First-principles data

r²SCAN+rVV10 run on PdC10N2H10I2 [C2/m, No. 12] finished: calculated smallest valence-to-conduction band separation at the same k-point = 2.02 eV, calculated band gap including spin-orbit coupling = 1.83 eV
HSE06 hybrid DFT run on Ag16Cd8PtSi7O32 [P1, No. 1] finished: calculated smallest valence-to-conduction band separation at the same k-point = 1.36 eV
GW (G0W0@r²SCAN) run on BaCo(SeO4)2 [R-3] finished: calculated smallest valence-to-conduction band separation at the same k-point = 4.20 eV, calculated band gap including spin-orbit coupling = 4.00 eV, separation of the spin-resolved valence band edges Ev↑ and Ev↓ = 1.13 eV, energy separation between the spin-up and spin-down conduction band minima = 0.11 eV, spectral weight of the quasiparticle peak at the VBM = 0.70, Z(CBM) = 0.82
HSE06 hybrid DFT run on NaGaSb2 [P4_2/mnm, No. 136] finished: calculated smallest valence-to-conduction band separation at the same k-point = 0.80 eV, calculated band gap including spin-orbit coupling = 0.57 eV
HSE06 hybrid DFT run on BaCaHfSnO6 [F-43m, No. 216] finished: calculated smallest valence-to-conduction band separation at the same k-point = 5.55 eV, calculated band gap including spin-orbit coupling = 5.55 eV, calculated Eg^dir (with SOC) = 5.55 eV
HSE06 hybrid DFT run on C6H5N2O6Rb [P2_1/c, No. 14] finished: calculated smallest valence-to-conduction band separation at the same k-point = 2.91 eV, calculated band gap including spin-orbit coupling = 2.91 eV
HSE06 hybrid DFT run on C6H9NO5S [P2_1, No. 4] finished: calculated smallest valence-to-conduction band separation at the same k-point = 4.94 eV, calculated band gap including spin-orbit coupling = 4.90 eV
HSE06 hybrid DFT run on Tl2CuI3 [Pnnm, No. 58] finished: calculated smallest valence-to-conduction band separation at the same k-point = 2.50 eV, calculated band gap including spin-orbit coupling = 2.14 eV, calculated Eg^dir (with SOC) = 2.14 eV
PBE+D3 run on CsHoZnTe3 [Cmcm, No. 63] (remark: 4f levels left out) finished: calculated smallest valence-to-conduction band separation at the same k-point = 1.32 eV [measured: band gap = 2.12 eV (orthorhombic, approximate)]
r2SCAN meta-GGA run on ZrO2 [Pbcn] finished: calculated smallest valence-to-conduction band separation at the same k-point = 4.85 eV [measured: ZrO2 (monoclinic, P21/c): smallest direct gap = 5.3 eV (electron energy loss spectroscopy)]
HSE06 hybrid DFT run on CeZr2N4 [R-3m, No. 166] finished: calculated smallest valence-to-conduction band separation at the same k-point = 2.25 eV, calculated band gap including spin-orbit coupling = 2.15 eV
HSE06 hybrid DFT run on KAu3S2 [P-3m1, No. 164] finished: calculated smallest valence-to-conduction band separation at the same k-point = 2.60 eV, calculated band gap including spin-orbit coupling = 1.78 eV, calculated Eg^dir (with SOC) = 2.34 eV